DFT (r2SCAN) predicts that AuRh2Y2 (Cmmm) has a volume of 20.9 Å³ per atom.
DFT (r2SCAN) predicts that Au6ZnGa (P-1) has an interband ε2 (3 eV) of 5.4 and an interband ε2 (5 eV) of 5.4.
DFT (r2SCAN) gives VMo4Ir5 (P4/mmm) a wavelength (dip in reflectance) of 600 nm and a reflectance (dip in reflectance) of 60 %.
DFT (r2SCAN) gives Cr2N (chromium heminitride) (P2/c) a volume of 10.7 Å³ per atom. Experiment gives Cr2N (P-31m) a volume of 9.97 Å³/atom (diffraction).